First-principles data

| formula | symmetry | system | functional | remark | calculated band gap [eV] | lab value |
|---|---|---|---|---|---|---|
| 2H-gallium monosulfide | - | +3% strain along [11-20], no Poisson relaxation | DD-PBE0 | - | 2.41 | unstrained GaS (P63/mmc): band gap = 2.4 eV (approximate) |
| Li2SrSiS4 | I-42m | - | HISS | - | 4.24 | band gap = 3.94 eV (tetragonal) |
| spinel MgIn2O4 | Fd-3m | - | DD-RSH-CAM with spin-orbit coupling | - | 5.04 | - |
| Ta2Se9 | P-1 | - | HSE06 hybrid DFT | - | 1.21 | - |
| Pt7Ag | Fm-3m | - | HSE12 | - | 0.00 | - |
| chalcopyrite CuGaS2 | I-42d | - | HSE06 hybrid DFT | - | 2.20 | band gap = 2.5 eV (chalcopyrite, 298 K) |
| Cs3Cd(NO3)I4 | Pnma | - | HSE06 hybrid DFT | - | 4.23 | - |
| trifluoroarsine | Ama2 | - | evGW0@PBEsol | - | 9.16 | - |
| Cs2SrGeCl6 | Fm-3m | - | HSE06 hybrid DFT | - | 4.66 | - |
| sphalerite (zinc monosulfide) | - | +2% uniaxial deformation along [110] | Hartree-Fock | - | 10.17 | unstrained ZnS (F-43m): band gap = 3.7 eV (295 K, optical transmission) |
| Rb2Sn2SbBi | P3m1 | - | TPSSh | doubtful: the step to a band edge, which was taken from another method's bands, may not hold here | 0.44 | - |
| KCaCu2Cl6 | P-1 | - | r2SCAN+U+rVV10 | - | 0.00 | - |